DFT results

Calculations on monoclinic C₁₈H₁₄O₄S₃ (space group P2₁, #4) with r2SCAN+rVV10 yield a calculated least direct gap of 2.63 eV. With M06-SX, we obtain for tetragonal Gd₂MoO₆ (space group I4̄2m, #121) (at p = 16 GPa) a largest spin moment on one atom of 6.883 μB. With r2SCAN+rVV10, we obtain for I-43d Y2C3(110) on P-421m BaS3(001) a shortest distance across of 2.61 Å and an interface dipole of -1.27 eV. Calculations on monoclinic AgLaSe₃Sr (space group C2/m, #12) with DFT (r2SCAN) yield a mean electron mass of 0.45 electron masses. With DFT (r2SCAN), we obtain for hexagonal Ba₄Ga₅Zn₃ (space group P6̄m2, #187) a volume of 28.7 Å³ per atom. Calculations on cubic RuAl(111) grown on wurtz-stannite Cu₂HgSiS₄(010) with r2SCAN+rVV10 yield a shortest distance across of 2.22 Å and an interface dipole of -0.0325 eV. With r2SCAN+rVV10 with HSE06 band edges, we obtain for As vacancy in AgAl3As2Te2 (space group P-4m2) (in the growth that favours it most) (remark: further charges may be stable) a formation energy with Fermi level at valence band top (charge +1) of 3.06 eV, a formation energy with Fermi level at valence band top (charge 0) of 3.71 eV and a formation energy with Fermi level at valence band top (charge -1) of 3.90 eV. With DFT (r2SCAN), we obtain for Li2ThPt2 (space group I4/mmm) a shear modulus of 26 GPa and a Young's modulus of 71 GPa. Calculations on orthorhombic O₂Rb₂Sn (space group P2₁2₁2₁, #19) with DFT (r2SCAN) (remark: signs depend on the cell's orientation) yield an electrons' part of the Pockels coefficient (r63) of -0.58 pm/V, an electrons' part of the Pockels coefficient (r41) of -0.59 pm/V and an electrons' part of the Pockels coefficient (r52) of -0.60 pm/V. Calculations on cubic Fe₄InNb (space group F4̄3m, #216) with DFT (r2SCAN) yield a plasma frequency of 2.39 eV, a rms Fermi velocity of 2.84 ×10⁵ m/s, a resistivity times mean free path of 26.8 ×10⁻¹⁶ Ω m² and a spin polarisation of current of 58 %. With DFT (r2SCAN), we obtain for orthorhombic Co₂Hf₃Rh (space group Cmmm, #65) a plasma frequency of 4.26 eV, a rms Fermi velocity of 4.86 ×10⁵ m/s, a resistivity times mean free path of 13.7 ×10⁻¹⁶ Ω m², a lowest plasma frequency of 3.46 eV, a highest plasma frequency of 5.07 eV and a resistivity times mean free path along best axis of 10.1 ×10⁻¹⁶ Ω m². Calculations on monoclinic Nb₂O₆Sn (space group C2/c, #15) with hybrid DFT (HSE06) yield a calculated band gap of 2.66 eV. As measured, it has an optical gap of 2.33 eV (roughly, with about 2.45 eV in most powders from a flux, at an unstated temperature, by diffuse reflectance). Calculations on tetragonal Br₅Cs₂NbSe (space group I4mm, #107) with r2SCAN+rVV10 yield an energy above hull of 0.0 meV/atom, a cohesive energy of 3.56 eV/atom and a density of 4.59 g/cm³. With DFT (r2SCAN), we obtain for the (001) surface of SiO2 (space group P21/c) (ending in O over SiO) an empty surface states below conduction bottom of 1.32 eV and a tensile surface stress averaged over directions of -0.2 N/m. Calculations on amorphous Fe72B16Zr12 with DFT (r2SCAN) (remark: a learned potential made the glass; this method failed its lab check) yield a vibrational thermal conductivity at 300 K of 0.80 W/(m K). With r2SCANh, we obtain for triclinic Bi₇GaO₄₄Ti₁₆ (space group P1, #1) a calculated band gap with spin-orbit coupling of 3.45 eV, a density of 6.06 g/cm³ and an energy above competing phases of 28 meV/atom. With r2SCAN+rVV10, we obtain for trigonal Br₉P₂Rb₃ (space group P3̄m1, #164) a distance to the next valence band of 0.87 eV. With hybrid DFT (HSE06), we obtain for N_Si substitutional impurity at the CoSi₂(001)∥Si(001) interface, sevenfold-coordinated variant (at a coverage of 1.69 × 10¹⁴ atoms cm⁻²) (remark: another sort of site lies lower; a lone dopant may differ; an idealized interface; the same calculation in r2SCAN failed its lab check) an electron barrier of 0.62 eV and a hole barrier of 0.53 eV. Calculations on cubic Mn₈N (space group Fm3̄m, #225) with DFT (r2SCAN) (remark: doubtful; without LO-TO splitting) yield a top optical phonon of 566 cm⁻¹. Calculations on hexagonal MoN₂V (space group P6₃/mmc, #194) with DFT (r2SCAN) (remark: metallic, and in good metals electrons carry most of the heat) yield a bulk over shear modulus of 1.38, a longitudinal sound speed of 8.75 km/s, a transverse sound speed of 5.32 km/s, a mean sound speed of 5.87 km/s, a Debye temperature of 826 K and a minimum lattice thermal conductivity of 2.4 W/(m K). With a dielectric-dependent hybrid with spin–orbit coupling, we obtain for the junction between BaZrO₃ and BaSnO₃, (001) orientation, at the in-plane lattice constant of BaZr₀.₅Sn₀.₅O₃ a hole barrier from the first layer into the second of 0.0733 eV, a calculated first layer's gap of 5.24 eV and a calculated second layer's gap of 2.84 eV. With DFT (r2SCAN), we obtain for Heusler Co₂MnSi (space group Fm3̄m, #225) (+2.4% (001) biaxial strain) a net moment of 1.25 μB per atom. In experiments on unstrained Co2MnSi (L2_1 Heusler, Fm-3m), the saturation moment per atom is 1.242 μB (5 K, SQUID magnetometry). With r2SCAN+rVV10, we obtain for hexagonal AuGeLa₃Se₇ (space group P6₃, #173) a rms displacement at 298 K (Se, c) of 0.096 Å and a rms displacement at 298 K (Se, perpendicular to c) of 0.095 Å. With r2SCAN+U, we obtain for rhombohedral C₄CaMn₃O₁₂ (space group R32, #155) an energy above hull of 15 meV/atom and a density of 3.34 g/cm³.